Calculated properties

Al4Rh2O9 (space group P-3c1), temperature: 300, grain: 200 by r2SCAN → maximum directional lattice thermal conductivity at 300 K from the Boltzmann transport equation with r2SCAN 25.73 W/m·K, isotope-pure κph at T = 300 K, averaged over directions (BTE, r2SCAN) 25.49 W/m·K, τ_4ph⁻¹/τ_tot⁻¹ for heat-carrying modes (r2SCAN-BTE, T = 300 K) 1.7 %, cutoff MFP giving half of the total lattice thermal conductivity at 300 K by the BTE with the r2SCAN meta-GGA 128.3 nm, lattice contribution to the thermal conductivity along a at 300 K (Boltzmann transport, r2SCAN functional) 25.73 W/m·K, lattice thermal cond. κ_latt ∥ b (T = 300 K, r2SCAN, Boltzmann eq.) 25.73 W/m·K
Ti6IrZn (space group Amm2) by r2SCAN → mean atomic volume 16.1 A^3/atom
MoTi3C4 (space group I4/mmm), (100) facet, 6.4 Å thick by HSE06 → theoretical energy band gap 0.00 eV
Al12GaZn3 (space group P4/mmm) by r2SCAN → bulk elastic modulus 88 GPa
Ir4Ge5 (space group P2_1/m) by r2SCAN → ρλ figure of merit along the worst transport axis 80.5 ×10⁻¹⁶ Ω m²
R-3m NaInSe2(10-14) on I-42m Cu2CdSnTe4(101) by r2SCAN+rVV10 → W_sep 0.361 J/m2, minimum interfacial distance 2.67 Å, interface dipole barrier -0.426 eV
Hf3SiC2 (space group P6_3/mmc) by r2SCAN → elastic modulus c11 362 GPa, elastic modulus c12 93.0 GPa, elastic modulus c13 112 GPa, elastic modulus c33 348 GPa, elastic modulus c44 152 GPa
Cs5TlF6 (space group C2/m) by r2SCAN → r2SCAN band gap before spin-orbit correction 5.37 eV
FeNbGe (space group Pnma), double counting: fixed, bands: pbesol, kelvin: 600 by PBEsol+DMFT at 600 K with a fixed double counting → DMFT magnetic-ion character of the band-edge states (lesser of the two edge values, 0 if there is no gap or a broad band defines it) 0.00 %
AuPt4Pd4 (space group I4/mmm) by r2SCAN → Pd 4d projected DOS at the Fermi level (states/eV per Pd atom) 1.31, Pt 5d projected DOS at the Fermi level (states/eV per Pt atom) 1.55, Au 5d projected DOS at the Fermi level (states/eV per Au atom) 0.45
RuLaSr2O6 (space group R-3) by PBEsol (remark: not the ground state; doubtful: the gap is so narrow that the bands may be inverted) → electron effective mass 0.76 mₑ
P4/mmm NbRu(101) on Fm-3m BaO(100) by r2SCAN+rVV10 → minimum interfacial distance 1.94 Å, interface dipole barrier 3.61 eV
Ca5Ge3 (space group I4/mcm), (112) surface, ending in half a plane of Ca over Ca by r2SCAN → mean in-plane tensile surface stress 0.7 N/m
Er4CdS2 (space group Cmcm) by r2SCAN → modulus of elasticity in shear 38 GPa, Young's modulus (Y) 99 GPa
CaSnO3 (space group Pnma) by HSE06 → theoretical lowest direct bandgap 4.29 eV, theoretical fundamental gap including spin–orbit effects 4.19 eV, theoretical SOC-corrected minimum direct gap 4.29 eV; vs experiment: band gap = 4.4 eV (powder, diffuse reflectance)
1:2 ordered perovskite Nb2MgBa3O9, V_{Mg}, in the growth limit that most favours this defect by r2SCAN with HSE06 band edges (remark: further charges may be stable) → ΔEf(q = +1) with the Fermi energy at the VBM 2.59 eV, ΔEf(q = -2) with the Fermi energy at the VBM 5.59 eV
LaAgOSe (space group P4/nmm), -2% uniaxial strain along [001] by r2SCAN+D3(BJ)-ATM → lowest ω_opt(Γ) (< 0 if imaginary) 47.75 cm⁻¹, average electronic part of the relative permittivity 6.798, directionally averaged long-wavelength refractive index 2.607
ordered In0.5Al0.5Te (space group I-42d) by r2SCAN+rVV10 → theoretical energy band gap 1.39 eV
NiPtBi2 (space group P-3m1) by HSE06 → density of electronic states g(E) within roughly 0.2 eV on either side of the Fermi level 0.460 states/eV per atom, average electron speed at the Fermi level 8.892 10⁵ m/s
Ir3Si7 (space group Im-3m), (111) facet, terminated by half a plane of Si over Ir3Si3, from the bulk band edges by HSE06 → VBM depth below vacuum 4.87 eV
pyrite-type NiSe2 by r2SCAN-L → formation energy -0.24 eV per atom; vs experiment: formation enthalpy = -115.5 kJ/mol (298.15 K, direct reaction calorimetry)
orthorhombic Ru2Si3, C_{Si}, defect on 8d at 0.13, 0.4, 0.4, under the growth conditions where it forms most easily by r2SCAN with HSE06 band edges → ΔEf(q = +2) with the Fermi energy at the VBM 4.17 eV, ΔEf(q = +1) with the Fermi energy at the VBM 3.46 eV, ΔEf(q = 0) with the Fermi energy at the VBM 3.35 eV, ΔEf(q = -1) with the Fermi energy at the VBM 4.80 eV, ΔEf(q = -2) with the Fermi energy at the VBM 5.69 eV, ΔEf(q = -3) with the Fermi energy at the VBM 6.76 eV
Al9CrO18B2 (space group P1) by r2SCAN+U → electron effective mass me* at 4° from a 9.9 mₑ, effective electron mass along a direction 5° from [010] 22 mₑ
CuNiH3 (space group Pm-3m) by LDA → theoretical energy band gap 0.00 eV